Simulation summary

## diindium trisulfide (In₂S₃) (Cc)
r²SCAN+rVV10 results
elastic constant (C46): -7.9 GPa

## Cu2SO4 (C2/c)
r2SCAN results
hole mass (at 3° from the normal to the ab plane): 2.5 m_e
hole mass (at 3° from a): 4.3 m_e
hole mass (along b): 6.9 m_e

## Ge2 Si3 Sn5 (Imm2)
r2SCAN results
volume: 27.7 Å³/atom

## scandium tellurate (Sc₂TeO₆) (P4₂/mnm), Sc interstitial
DD-RSH-CAM results
transition level above valence band (+3/+1): 3.28 eV
transition level below conduction band (+3/+1): 2.67 eV
transition level above valence band (+1/-1): 4.03 eV
transition level below conduction band (+1/-1): 1.92 eV

## thallium arsenic selenide (Tl₃AsSe₃) (R3m)
r²SCAN+D3 results
isotropic shear modulus: 7.19 GPa
isotropic Young's modulus: 19.5 GPa
isotropic Poisson's ratio: 0.356
elastic constant C11: 31.2 GPa
elastic constant C12: 16.4 GPa
elastic constant C13: 19.1 GPa
experimental value: C11 33.9 GPa (acoustic velocity)

## FeCoHfB metallic glass (atomic ratio Fe:Co:Hf:B = 46:13:10:31)
r2SCAN results
remark: a learned potential made the glass
density: 8.59 g/cm³

## Ge1 La3 N1 (P4/mbm)
r²SCAN+rVV10 results
permittivity at 633 nm (ε1): 5.4
permittivity at 633 nm (ε2): 13

## BaMg9In3 (C2/m)
r2SCAN results
shear modulus: 26.3 GPa
Young's modulus: 64.5 GPa
Poisson ratio: 0.23
density: 3.59 g/cm³
hydrostatic bulk modulus: 39.2 GPa
universal anisotropy index: 0.17

## Mn2 O8 Ti3 (P4₃32)
HSE06 results
net moment: 0.00 μB/atom

## Ba1 Ga1 Ir1 Zn2 (P4/mmm)
r2SCAN results
mean Bader charge (Ba): 1.26 e
mean Bader charge (Ir): -1.48 e
mean Bader charge (Zn): 0.06 e
mean Bader charge (Ga): 0.11 e

## Bi1 Ca1 F6 Tl1 (P-31c)
r2SCAN results
field gradient Vzz (Tl): 1.36 ×10²¹ V/m²
field gradient's asymmetry (Tl): 0.00
field gradient Vzz (Ca): 2.28 ×10²¹ V/m²
field gradient's asymmetry (Ca): 0.00
quadrupole coupling size (Ca): 2.25 MHz
highest NQR line (Ca): 0.481 MHz

## Ti5Rh4In (P4/mmm)
r2SCAN results
net moment: 0.00 μB/atom

## Ba1 Cu1 S3 Sc1 (Cmcm), Cu on the Sc site
r²SCAN with HSE06 band edges results
emission width at 300 K (electron capture at charge -1): 0.38 eV

## Y2SnTe (P4/mmm)
r²SCAN+rVV10 results
interband ε2 (0.5 eV): 24
interband ε2 (0.75 eV): 28
interband ε2 (1 eV): 18
interband ε2 (1.25 eV): 12
interband ε2 (1.5 eV): 10
interband ε2 (2 eV): 9.8

## Mg1 O6 Pt3 (Cmmm)
HSE06 results
computed widest gap near the Fermi level: 1.408 eV
computed gap between filled and empty levels: 1.408 eV

## Au1 Ca1 Pd1 Y1 (Amm2)
r2SCAN results
field gradient Vzz (Pd): 6.01 ×10²¹ V/m²
field gradient's asymmetry (Pd): 0.54
quadrupole coupling size (Pd): 95.9 MHz
highest NQR line (Pd): 27.4 MHz

## B2 PdAl (Pm-3m), -1.2% biaxial strain in the (001) plane
HSE06 results
computed band gap: 0.00 eV

## SnP4O11 (Cmce)
r2SCAN results
electron mass (along a): 0.61 m_e
electron mass (along c): 0.81 m_e
electron mass (along b): 1.4 m_e

## lanthanum monosilicate (La₂SiO₅) (P2₁/c), T/K = 600
r2SCAN results
frequency below which heat is carried in 100 nm grains (50%): 52 cm-1
frequency below which heat is carried in 100 nm grains (90%): 446 cm-1

## Au1 F6 Pd2 (C2/m)
r²SCAN+rVV10 results
largest spin moment within a sphere: 0.51 μB

## Sn(100) coating on KTaO₃(110) (cubic perovskite type)
r²SCAN+rVV10 results
remark: this method failed a lab check: a work of adhesion's change between two substrates
work of separation: 0.52 J/m²
work of adhesion (at most twice the metal's surface energy): 0.52 J/m²
contact angle: 97 degrees

## B1 O3 P1 Sr3 (P6₃/mmc), P on the B site
r²SCAN with HSE06 band edges results
remark: further charges may be stable
zero phonon line (electron capture at charge +1): 2.65 eV
relaxation energy (electron capture at charge +1): 0.46 eV
mean phonon energy (electron capture at charge +1): 72 meV
emission peak if radiative (electron capture at charge +1): 2.19 eV
emission width at 300 K (electron capture at charge +1): 0.46 eV

## wurtzite-derived orthorhombic zinc tin nitride (Pna2₁), temperature: 600, carriers: holes, doping: 19
phonons at Γ and the response to a field (r²SCAN+rVV10) results
static permittivity, as AMSET was given it: 12.4
polar phonon's effective energy: 74 meV

## Sc3RhZn2 (Cmmm)
r2SCAN results
permittivity at 633 nm (ε1): -0.99
permittivity at 633 nm (ε2): 14

## NiAs-type aluminum monophosphide, pressure: 2 GPa
HSE12s results
lowest optical phonon at the zone centre (negative if imaginary): 193.5 cm⁻¹

## Ga2 In2 S1 Se3 (Pm)
rev-vdW-DF2 results
volume: 26.5 Å³/atom

## Ba2LaTaO6 (C2/m)
r2SCAN results
energy above hull: 0.0 meV/atom
cohesive energy: 6.68 eV/atom
density: 7.08 g/cm³
formation energy with spin-orbit coupling: -3.375 eV/atom

## Cu3 Ge4 Pd1 Y2 (P-4m2)
r2SCAN results
mean Bader basin volume (Y): 15.8 Å³
mean Bader basin volume (Pd): 19.5 Å³
mean Bader basin volume (Cu): 14.8 Å³
mean Bader basin volume (Ge): 19.0 Å³

## C₈H₁₁FeO₅ (P2₁/m)
r²SCAN+rVV10 shifted to the HSE06 gap results
refractive index at 589 nm (at 51° from a): 1.64
refractive index at 589 nm (at 34° from c): 1.65
refractive index at 589 nm (along b): 1.79

## C1 Ga2 Ti6 (P4/mmm)
r2SCAN results
percent change of axes for 1 percent of volume (a): 0.30
percent change of axes for 1 percent of volume (c): 0.40

## barium pyroselenite (BaSe₂O₅) (P2₁/c)
r2SCAN results
energy above hull: 0.0 meV/atom
cohesive energy: 4.25 eV/atom
density: 4.74 g/cm³

## alpha-gallium mononitride, defect pair of H at an interstitial site and F at an interstitial site
r2SCAN results
remark: F_i–H_i(+2) can rearrange into a lower defect; F_i–H_i can rearrange into a lower defect
transition level above valence band (+2/+1): -0.70 eV